compound  symmetry  method  remark  ΔE$_{f}$ [eV atom⁻¹]  lab value
TiP$_{3}$N$_{6}$  #1  r2SCAN+rVV10  -  -0.76  -
Au$_{5}$Zn  #155  r2SCAN  -  -0.07  -
Hf$_{2}$SbSe$_{6}$  #12  r2SCAN+rVV10  -  -1.07  -
Sr$_{2}$PdH$_{4}$  #139  RPA@r2SCAN  -  -0.60  -
triclinic UH4C8O6  No. 2  r2SCAN+rVV10  -  -0.98  -
MgSc$_{2}$Zn  #225  TPSS  -  -0.16  -
Ba$_{2}$Pt$_{6}$InSi  #12  r2SCAN  -  -0.79  -
Y$_{4}$Pt$_{3}$Zn  #25  r2SCAN  -  -1.12  -
MnCo$_{2}$Sn  #123  r2SCAN  doubtful: it includes the strain energy of another functional's geometry  -0.07  MnCo2Sn (Fm-3m): formation enthalpy -62.41 kJ/mol (powder, 298 K, high-temperature direct synthesis calorimetry)
PuO(CO3)  P63/mmc  r2SCAN  -  -2.43  -
PrAlO$_{3}$  #167  B3LYP  -  -3.54  -
Ti$_{2}$PtCuGa$_{2}$  #187  r2SCAN  -  -0.62  -
ZrN  #189  SevenNet-0 (machine-learned potential)  -  -1.42  ZrN (Fm-3m): formation enthalpy -365.5 kJ/mol (298 K)
CsBiHgCl$_{6}$  #149  r2SCAN+rVV10  -  -1.35  -
Zn$_{2}$AuSbO$_{6}$  #10  r2SCAN+rVV10  -  -1.27  -
Y2PdAg  Fm-3m  optB86b-vdW  doubtful: it includes the strain energy of another functional's geometry  -0.61  -
Na$_{3}$AlF$_{6}$  #14  LDA  -  -3.35  formation enthalpy -3301.2 kJ/mol
Mg$_{3}$AuAl$_{3}$Ge$_{2}$  #189  r2SCAN  -  -0.31  -
MnCo$_{7}$  #123  MACE-MPA-0 (machine-learned potential)  -  0.02  -
MnP-type IrSi  #62  r2SCAN+D3  -  -0.76  formation enthalpy -133.89 kJ/mol
La3Ge  I4/mmm  PET-OMAD-S (machine-learned potential)  -  -0.50  -
AgCuCdSiTe$_{4}$  #82  mBEEF  -  -0.25  -
Sr2Co3Sb4  P-4m2  HSE06  doubtful: it includes the strain energy of another functional's geometry  -0.42  -
La$_{4}$Pb$_{3}$  #148  SOGGA  doubtful: it includes the strain energy of another functional's geometry  -0.59  La4Pb3 (I-43d): formation enthalpy -489.1 kJ/mol (300 K, direct isoperibol calorimetry)